First-principles data

At the PBEsol level, BaInAu2Zn [#119] shows a single-crystal elastic constant C33 of 88.91 GPa, a single-crystal elastic constant C44 of 25.03 GPa, a Drude plasma energy ħω_p averaged over directions of 5.173 eV, a basal-plane Drude plasma energy ħω_p of 5.616 eV, an intraband plasma frequency ωp (E ∥ c) of 4.148 eV and a bulk resistivity × MFP, directional mean of 13.55 10⁻¹⁶ Ω m².

According to r2SCAN, NaO3 [#44] has a volume of 12.3 Å^3/atom. In the lab, it shows a volume of 13.33 Å³/atom (diffraction).

At the r2SCAN+U level, Na10Co4O9 [P-1] shows a number of electrons in occupied 3d states per Co atom of 7.2, an occupied Co 3d band centre relative to the VBM of -3.05 eV, a number of electrons in occupied 2p states per O atom of 5.3 and an occupied O 2p band centre relative to the VBM of -2.36 eV.

According to r2SCAN with HSE06 band edges, a nitrogen-for-oxygen substitution (N_O) in La2TiO5 [#62] (site 4c at 0.26 0.25 0.38, in the growth that favours it most) has an E_f(q = +3, EF = E_VBM) of -3.48 eV, an E_f(q = +2, EF = E_VBM) of -1.94 eV, an E_f(q = 0, EF = E_VBM) of 1.73 eV and an E_f(q = -1, EF = E_VBM) of 3.77 eV.